Computed values

crystal & space group & system & experimental value & method & remark & result \\
\hline
YHfCo4 & F-43m & La substituting for Y, 1 in 4 & - & PBEsol+DMFT & - & largest long-lived d-shell local moment in the paramagnetic state 0.330 μ_B; instantaneous d-shell moment (maximum over sites) 1.503 μ_B \\
SrMn$_3$(AsO$_4$)$_3$ & Imma & - & - & r²SCAN+U & - & effective mass of electrons 1.10 m_0 \\
C$_{26}$H$_{17}$F$_2$NO$_4$ & P$\bar{1}$ & at p = 6 GPa & - & rVV10 & without LO-TO splitting & highest Γ-point phonon frequency 3257 cm⁻¹ \\
Cu$_2$ZnO$_4$ & I4$_1$/amd & - & - & r2SCAN & - & phonon cutoff frequency 723 cm⁻¹; maximum ω$_{LO}$(Γ) 707 cm⁻¹; average phonon frequency 372 cm⁻¹; Debye temperature Θ$_D$ based on the mean phonon frequency ⟨ω⟩ 714 K; largest phonon band gap 50 cm⁻¹; zero-point vibrational energy 69.3 meV/atom \\
K$_2$GeAs$_2$ & Ibam & - & - & r²SCAN+rVV10 & - & phonon cutoff frequency 279 cm⁻¹; average phonon frequency 133 cm⁻¹; Debye temperature Θ$_D$ based on the mean phonon frequency ⟨ω⟩ 255 K; largest phonon band gap 7 cm⁻¹; zero-point vibrational energy 24.7 meV/atom; constant-volume specific heat (Cv, 298 K) 0.398 J/g·K \\
RbBiCr$_4$O$_{14}$ & P2$_1$/c & substitutional nitrogen on the oxygen site (NO), 4e (0.31, 0.1, 0.8) & - & HSE06 & further charges may be stable & acceptor ionization energy (0/−1) 2.16 eV; (0/−1) thermodynamic transition level below the conduction band edge 1.27 eV \\
SnGeSe2 & R3m & - & - & HSE06 & - & calculated bandgap energy 0.77 eV \\
Ta$_2$MoGa & P4/mmm & substitutional tin on the gallium site (SnGa), 1 out of 8 & - & r2SCAN & - & unit-cell edge length a 3.362 Å; c 5.922 Å; mean distance between the dopant and its 14 nearest neighbours 3.017 Å; per-atom volume change ΔV/V$_0$ 1.223 % \\
MgZnSe$_2$ & Pmn2$_1$ & CB electrons & - & r²SCAN with spin–orbit coupling & - & 900 K Seebeck coefficient when doped to 1e+18 carriers per cubic centimeter -418 μV K⁻¹; 900 K Seebeck coefficient when doped to 1e+19 carriers per cubic centimeter -227 μV K⁻¹; 900 K Seebeck coefficient when doped to 1e+20 carriers per cubic centimeter -81 μV K⁻¹ \\
LaRh2Zn2B & P4/mmm & - & - & r2SCAN & - & ħω_p (intraband, unscreened) 3.14 eV; smallest eigenvalue of the unscreened plasma frequency tensor 2.87 eV; lowest plasmon energy ħω_pl 9.21 eV; α$_s$ (opaque sample) 47 %; daylight transmission at 10 nm thickness 28 %; hyperbolic bandwidth 0.00 eV \\
BaZnSn2 & Cmcm & (010) surface, ending in Ba over Sn & - & r2SCAN & - & vacuum work function 1.78 eV \\
Ni$_2$SbTe$_2$ & P6$_3$/mmc & - & - & PBEsol with spin–orbit coupling & - & SC transition temperature (mu star = 0.10) 0.00 K; SC transition temperature (mu star = 0.16) 0.00 K \\
Na2Mn2USe6 & C2/m & - & - & r²SCAN+rVV10 & - & mean atoms-in-molecules (AIM) charge on Na 0.85 e; mean atoms-in-molecules (AIM) charge on Mn 1.20 e; mean atoms-in-molecules (AIM) charge on U 1.99 e; mean atoms-in-molecules (AIM) charge on Se -1.01 e \\
rutile germania & - & +1.6% uniaxial deformation along [001] & unstrained GeO2 (P42/mnm): volume 9.26 Å³/atom (diffraction) & r2SCAN & - & volume 9.4 Å^3/atom \\
Y$_2$NiPd & P2$_1$/m & - & - & r2SCAN & - & optical reflectivity R at 450 nm 53 %; optical reflectivity R at 550 nm 53 %; optical reflectivity R at 633 nm 57 %; optical reflectivity R at 650 nm 58 % \\
strontium pyroborate (Sr$_2$B$_2$O$_5$) & P$\bar{1}$ & - & - & HSE06 & - & calculated minimum direct band gap 5.94 eV; calculated SOC-corrected band gap 5.77 eV \\